DFT results

Compound; Symmetry; System; Theory; Remark; Result; measured
filled skutterudite CeFe4P12; -; -; r²SCAN+D3; -; Ce spin magnetic moment ms 0.00 Bohr magnetons; -
Ta2Ni3Rh3; Pmmm, #47; -; DFT (r2SCAN); -; "shortest Ni–Ni distance 2.63 Å; first-neighbor distance r(Ni–Rh) 2.63 Å; first-neighbor distance r(Ta–Rh) 2.63 Å"; -
BeCdGe2As4; I-4; -; DFT (r2SCAN); signs depend on the cell's orientation; "bare electronic contribution to r41 3.71 pm/V; bare electronic contribution to r63 3.85 pm/V; bare electronic contribution to r51 0.78 pm/V; bare electronic contribution to r13 0.80 pm/V"; -
α-ZnP2; P4_32_12, #96; +2% biaxial strain in the (001) plane; DFT-PBEsol; doubtful; low-frequency dielectric constant 11.3; unstrained ZnP2 (P21/c): static permittivity 9.1 (along a)